Calculated properties

orthorhombic perovskite CrLaO3; r²SCAN+U and HSE06; static relative permittivity 21.9
CuPrGe2 (Cmcm), (131) surface, outermost layer Cu, subsurface Ge; r2SCAN meta-GGA; γ_surf 0.88 J/m2
Ta5Mo2 (C2/m); r2SCAN meta-GGA; Ta 5d partial density of states at the Fermi level per eV per Ta atom 0.82; Mo 4d partial density of states at the Fermi level per eV per Mo atom 0.50
Ba2AgAl4Ge3 (P-4m2); r2SCAN meta-GGA; 400–700 nm absorption cross section per volume of a sphere in water in the small-particle limit 13 μm²/μm³; 700–1350 nm absorption cross section per volume of a sphere in water in the small-particle limit 5.2 μm²/μm³
CrAlCoBSe6 (P1); r²SCAN+rVV10 (remark: the magnetic order is undecided); maximum local magnetic moment 3.00 Bohr magnetons; magnetization 0.10 T; absolute spin polarisation at the Fermi level 12 %; lowest energy among non-FM spin configurations, referenced to FM -15 meV per magnetic atom
HgNa2Cs3F9 (P-3m1); r2SCAN meta-GGA; computed insulating-spin bandgap 4.87 eV
TaAlRu3 (Cmcm); r2SCAN meta-GGA; lattice parameter a 4.305 Å; lattice parameter b 15.59 Å; cell parameter along the c axis 4.302 Å; D_calc 11.76 g cm⁻³; mean nearest-neighbor separation 2.607 Å
ReRb3H8 (I-42m); r2SCAN meta-GGA; enthalpy of formation -0.31 eV atom⁻¹
Cr3C2 (Cmcm); r2SCAN meta-GGA; D_calc 6.54 g cm⁻³; energy relative to competing phases 27 meV per atom; E_coh per atom 5.12 eV atom⁻¹; DOS(E_F) 0.40 per eV per atom [lab value: Cr3C2 (orthorhombic, Pnma): density 6.68 g/cm³ (X-ray density), cohesive energy 5.67 eV per atom (atomization energy from thermochemical data at 298 K)]
Ba2TeBr2 (P-3m1); HSE06 hybrid DFT; computed minimum direct band gap 3.87 eV
LiH3O2 (C2/m), -0.75% biaxial strain in the (001) plane; DFT-LDA; cell volume per atom 6.7 Å³/atom [lab value: unstrained LiH3O2 (C2/m): volume 7.59 Å³/atom (diffraction)]
ZnAu6Mn2 (P42/mnm); r2SCAN meta-GGA; DOS at E_F with SOC 0.27 per eV per atom
MgZnTc2O6 (R3); r2SCAN meta-GGA; elastic shear modulus 90 GPa; Young's modulus 235 GPa
Au3La4O4Cl (Amm2); r2SCAN meta-GGA; hole effective mass along the c axis 0.84 mₑ; effective mass of holes in the b direction 1.6 mₑ; a-axis hole effective mass 4.0 mₑ
PuTlNa2Cl8 (P2/m); r²SCAN+U; distance to the convex hull 30 meV per atom; D_calc 3.86 g cm⁻³
ZnMn3O7·3H2O (R-3); r²SCAN+U+rVV10; distance to the convex hull 0.0 meV per atom; D_calc 3.94 g cm⁻³ [lab value: density 4 g/cm³ (chalcophanite)]
SnCs2As2 (Ibam), valence-band holes; r²SCAN with spin–orbit coupling (remark: The undoped crystal's own electrons and holes change the coefficient by 10 μV/K or more up to 10¹⁸ per cm³ at 900 K, and the second set's often at heavier doping and lower temperature too. Those values hang on the gap, and on giving electrons and holes the same relaxation time. r2SCAN usually makes a gap too narrow. HSE06 gives these bands a gap of 1.68 eV); highest power factor normalised by the relaxation time at 300 K 4.0 ×10¹⁰ W/(m K² s); highest power factor normalised by the relaxation time at 600 K 10 ×10¹⁰ W/(m K² s); highest power factor normalised by the relaxation time at 900 K 15 ×10¹⁰ W/(m K² s)
CeNa2KI6 (R3); r²SCAN+U; on-site magnetic moment m_Ce 1.03 Bohr magnetons
Cu4PdHf (F-43m); r2SCAN meta-GGA; cell volume per atom 13.3 Å³/atom
ReRb2Br5F (I4mm); r²SCAN+rVV10; T_N 13 K; T_MF 32 K; Weiss temperature -64 K; magnon energy bandwidth 8.3 meV; fastest spin-wave speed 6.5 km/s
Cu4BaN2 (P1); r2SCAN meta-GGA; enthalpy of formation -0.14 eV atom⁻¹
W5Ti3 (I-4m2); GGA-PBEsol; B_0 235 GPa
ScAgCs2Cl6 (Fm-3m), (111) surface; r²SCAN+rVV10 (remark: about 0.8 eV less on a face of like energy); surface semi-local DFT electron affinity (EA) 2.69 eV; surface ionization energy (IE) calculated with a semilocal XC functional 6.27 eV
HgZn2MgTe4 (Pm); r2SCAN meta-GGA; m_e* 0.09 mₑ
Ba2SiSe2S2 (P21/m); r²SCAN+rVV10; electric field gradient V_zz at Si -1.10 ×10²¹ V/m²; asymmetry parameter η of the Si EFG tensor 0.97; electric field gradient V_zz at S 9.34 ×10²¹ V/m²; asymmetry parameter η of the S EFG tensor 0.06; S quadrupolar coupling constant C_Q (absolute value) 15.7 MHz; highest S NQR frequency 7.84 MHz
BeSnAsP (I212121), Sb on Sn's site; r²SCAN with HSE06 band edges (remark: further charges may be stable); free-to-bound emission linewidth at 300 K (hole capture in charge state 0) 0.28 eV
skutterudite RhSb3; r²SCAN, corrected for spin-orbit coupling; enthalpy of formation -0.44 eV atom⁻¹ [lab value: formation enthalpy -140 kJ/mol, or -0.35 eV per atom (by direct synthesis calorimetry)]
AlGa2InAs4 (Pmm2), -1.6% biaxial strain in the (001) plane; GGA-PBEsol; cell volume per atom 23.6 Å³/atom
Sn2Au (Pnnm); r2SCAN meta-GGA; DOS at E_F with SOC 0.31 per eV per atom
RuMg2H6 (Fm-3m), (111) surface, 7.6 Å film; HSE12; computed band-gap energy 4.89 eV
NiPdGa2 (P21); r2SCAN meta-GGA; 400–700 nm absorption cross section per volume of a sphere in water in the small-particle limit 14 μm²/μm³; 700–1350 nm absorption cross section per volume of a sphere in water in the small-particle limit 4.7 μm²/μm³
amorphous Hf16.67Si16.67O66.67, Bi_Hf defect, mean over sites; HSE06 hybrid DFT (remark: this method failed its lab check; a learned potential made the glass); charge-state transition level (+/-) referenced to the VBM 1.39 eV; charge-state transition level (+/-) under the CBM 4.55 eV